formula & space group & method & bandgap (r2SCAN, SOC included) [eV] & experimental value \\
\hline
TiS$_2$ & P6$_3$mc & r2SCAN + SOC & 0.20 & TiS2 (CdI2 type, P-3m1): band gap = 0.3 eV (single crystal) \\
Ce1 Ge1 S4 Tl2 & P2/m & r2SCAN + SOC & 0.21 & - \\
NaAs2S3 & Cm & r2SCAN + SOC & 1.94 & - \\
C$_{11}$H$_{15}$NO$_4$ & P2$_1$ & r2SCAN + SOC & 3.67 & - \\
double perovskite Ba$_2$YNbO$_6$ & - & r2SCAN + SOC & 3.51 & band gap = 3.8 eV (powder, diffuse reflectance) \\
LiBaYO$_3$ & Cmcm & r2SCAN + SOC & 3.58 & - \\
C$_{13}$H$_{18}$N$_6$O & P$\bar{1}$ & r2SCAN + SOC & 3.08 & - \\
Ca3SiO & Imma & r2SCAN + SOC & 0.30 & band gap = 0.87 eV (powder, diffuse reflectance) \\